Computed values

trigonal RbNaPuCl6 in P-31c; r²SCAN+rVV10; on-site magnetic moment m_Pu 3.85 μB
monoclinic InB3O6 in C2, pH: 7; a Pourbaix diagram (r²SCAN, with tabulated energies of ions and oxides); Pourbaix decomposition energy at pH 7 and 1.23 V 0.17 eV atom⁻¹; fraction of atoms, not counting oxygen and hydrogen, that pass into solution or the gas phase at pH 7 and a potential of 1.23 V 75 %; PBR based on oxygen-containing solid products (pH 7, 1.23 V) 0.5
hexagonal KNbS2 in P63/mmc; HSE06+SOC; number density of carriers of each sign without doping at 900 K 5e+16 per cm³
V2PdPt in Cmmm; r²SCAN; unscreened intraband plasma energy 4.34 eV; minimum principal-axis bare plasma energy ħω_p,min 3.70 eV; lowest-energy plasmon 11.32 eV; αs (opaque sample) 39 %; T_vis of a 10 nm film 13 %; spectral extent of optical hyperbolicity 0.00 eV